Computed values

[PBEsol+D3] hexagonal Li3P (P63/mmc), -2% biaxial strain in the (0001) plane: volume per atom = 13.5 Å³/atom [measured: unstrained Li3P (P63/mmc): volume = 14.63 Å³/atom (167 K, diffraction)]
[PBE+D3] zinc-blende AlAs (F-43m), -0.8% uniaxial strain along [001]: volume per atom = 23.1 Å³/atom [measured: unstrained AlAs (F-43m): volume = 22.67 Å³/atom (diffraction)]
[r2SCAN] Cu1 Ga1 Pd1 Sc1 (F-43m, #216): volume per atom = 15.3 Å³/atom
[r2SCAN] K1 N6 Na1 (Cmme, #67): volume per atom = 14.4 Å³/atom
[r2SCAN+D4] Zn2P2S6 (C2/m): volume per atom = 19.9 Å³/atom
[r2SCAN+U] gallia (Pnma, #62): volume per atom = 9.6 Å³/atom [measured: Ga2O3 (C2/m): volume = 10.44 Å³/atom (273 K, diffraction)]
[r2SCAN] Ti2CH (R-3m, #166): volume per atom = 10.2 Å³/atom
[r2SCAN+rVV10] K2Au3BH4 (P3): volume per atom = 18.4 Å³/atom
[r2SCAN+rVV10] K3BiO4 (P2/c): volume per atom = 16.9 Å³/atom [measured: K3BiO4 (P-1): volume = 18.71 Å³/atom (diffraction)]
[r2SCAN+rVV10] Cs1 F3 O1 Ti1 (P31m, #157): volume per atom = 16.8 Å³/atom
[r2SCAN+rVV10] Hg1 I4 Tl2 (P21, #4): volume per atom = 40.0 Å³/atom
[r2SCAN+rVV10] AgAuS (Fd-3m): volume per atom = 24.8 Å³/atom
[r2SCAN+rVV10] KNaC6Cl (R3m), no spin: volume per atom = 14.5 Å³/atom
[r2SCAN] B2 Cd1 Mg1 O5 (Pc, #7): volume per atom = 10.3 Å³/atom
[r2SCAN] Nb3 P2 Se5 (I4mm, #107): volume per atom = 18.5 Å³/atom
[r2SCAN] LiVCrH6 (F-43m): volume per atom = 6.0 Å³/atom
[PBEsol] Co3 Pd1 Pt2 (P4/mmm, #123): volume per atom = 12.8 Å³/atom
[r2SCAN+rVV10] SnP2N4 (Cm): volume per atom = 12.4 Å³/atom
[r2SCAN] C1 Cu1 Sc1 (Pnma, #62): volume per atom = 11.4 Å³/atom
[r2SCAN+rVV10] Ca2 S4 Sr1 Th1 (P63/mmc, #194): volume per atom = 23.9 Å³/atom
[r2SCAN+rVV10] Br2 Fr2 I4 Th1 (C2/m, #12), without spin polarization: volume per atom = 45.1 Å³/atom
[HSEsol] Al2 Ba1 Se3 Te1 (C2, #5): volume per atom = 29.7 Å³/atom
[r2SCAN+rVV10] Rb2MnGeCl6 (Amm2): volume per atom = 26.8 Å³/atom
[rigid-ion Morse (force field)] K2NiF4-type Ba2ZrO4: volume per atom = 17.0 Å³/atom [measured: volume = 17.16 Å³/atom (diffraction)]